Calculated properties

According to r²SCAN+rVV10, 2H-CrSe<sub>2</sub> has a theoretical lowest direct bandgap of 0.56 eV. Experimentally, CrSe2 (1H (trigonal prismatic) monolayer, P63/mmc) has a band gap of 0.75 eV (monolayer, film, nanostructure, scanning tunneling spectroscopy).
According to HSE06, C10H7N3 in P-1 has a theoretical lowest direct bandgap of 3.47 eV and a theoretical E<sub>g</sub> (with SOC) of 3.47 eV.
At the HSE06 level, CoPO<sub>4</sub> in Pna2<sub>1</sub> shows a theoretical lowest direct bandgap of 3.18 eV.
According to HSE06, Ca4Bi2O in I4/mmm has a theoretical lowest direct bandgap of 1.73 eV.
At the HSE06 level, WMo<sub>3</sub>Se<sub>4</sub>S<sub>4</sub> in P3m1 shows a theoretical lowest direct bandgap of 0.90 eV, a theoretical E<sub>g</sub> (with SOC) of 0.61 eV and a theoretical minimum vertical band gap in the presence of SOC of 0.61 eV.
According to HSE06, Li2CaMg2Si2 in R-3m has a theoretical lowest direct bandgap of 1.33 eV, a theoretical E<sub>g</sub> (with SOC) of 0.14 eV and a theoretical minimum vertical band gap in the presence of SOC of 1.32 eV.
According to HSE06, Ag<sub>2</sub>CuSbS<sub>4</sub> in I-4 has a theoretical lowest direct bandgap of 0.86 eV and a theoretical E<sub>g</sub> (with SOC) of 0.86 eV.
At the HSE06 level, LiPuO<sub>2</sub>(PO<sub>4</sub>) in P-1 shows a theoretical lowest direct bandgap of 3.19 eV.
At the HSE06 level, AgHg<sub>2</sub>AlSe<sub>4</sub> in I-42m shows a theoretical lowest direct bandgap of 0.99 eV, a theoretical E<sub>g</sub> (with SOC) of 0.90 eV and a theoretical minimum vertical band gap in the presence of SOC of 0.90 eV.
According to HSE06, CsPb in I4<sub>1</sub>/acd has a theoretical lowest direct bandgap of 0.86 eV, a theoretical E<sub>g</sub> (with SOC) of 0.79 eV and a theoretical minimum vertical band gap in the presence of SOC of 0.79 eV.
According to HSE06, MgV<sub>3</sub>O<sub>8</sub> in C2/c has a theoretical lowest direct bandgap of 2.95 eV.
According to PBE0, CaHfBr6 in R-3 has a theoretical lowest direct bandgap of 5.10 eV, a theoretical E<sub>g</sub> (with SOC) of 4.81 eV, a ρ<sub>calc</sub> of 4.41 g/cm³ and a formation energy with respect to competing phases of 43 meV atom⁻¹.
According to HSE06, Ba<sub>2</sub>TeSe<sub>2</sub> in I4/mmm has a theoretical lowest direct bandgap of 2.35 eV, a theoretical E<sub>g</sub> (with SOC) of 1.86 eV and a theoretical minimum vertical band gap in the presence of SOC of 2.15 eV.
At the r²SCAN+rVV10 level, K<sub>2</sub>Ag<sub>2</sub>MgBr<sub>6</sub> in C2/m shows a theoretical lowest direct bandgap of 2.64 eV.
According to HSE06, Eu3NbO6 in P21/c has a theoretical lowest direct bandgap of 0.38 eV.
According to r²SCAN+U, NaBa3NpO6 in R-3c has a theoretical lowest direct bandgap of 1.71 eV and a theoretical E<sub>g</sub> (with SOC) of 1.35 eV.
According to r²SCAN, Li<sub>2</sub>Ti<sub>4</sub>O<sub>9</sub> in P-3c1 has a theoretical lowest direct bandgap of 3.57 eV.
According to HSE06, Ag<sub>3</sub>AsSe<sub>4</sub> in Pmn2<sub>1</sub> has a theoretical lowest direct bandgap of 0.96 eV and a theoretical E<sub>g</sub> (with SOC) of 0.92 eV.
According to HSE06, KBaIrH<sub>6</sub> in F-43m has a theoretical lowest direct bandgap of 4.48 eV, a theoretical E<sub>g</sub> (with SOC) of 3.99 eV and a theoretical minimum vertical band gap in the presence of SOC of 4.13 eV.
At the HSE06 level, FrYPo<sub>2</sub> in P6<sub>3</sub>/mmc shows a theoretical lowest direct bandgap of 1.88 eV, a theoretical E<sub>g</sub> (with SOC) of 0.86 eV and a theoretical minimum vertical band gap in the presence of SOC of 1.02 eV.
According to HSE06, LiCuAl<sub>2</sub>S<sub>4</sub> in I-4 has a theoretical lowest direct bandgap of 3.62 eV and a theoretical E<sub>g</sub> (with SOC) of 3.60 eV.
According to HSE06, Na<sub>2</sub>MoF<sub>5</sub> in C2/c has a theoretical lowest direct bandgap of 4.02 eV.
At the HSE06 level, LiNiPaSe3 in P21/m shows a theoretical lowest direct bandgap of 0.87 eV, a theoretical E<sub>g</sub> (with SOC) of 0.81 eV and a theoretical minimum vertical band gap in the presence of SOC of 0.85 eV.
At the r²SCAN level, YN in P6<sub>3</sub>/mmc shows a theoretical lowest direct bandgap of 1.37 eV. Experimentally, YN (Fm-3m) has a smallest direct gap of 1.45 eV (powder, optical absorption edge).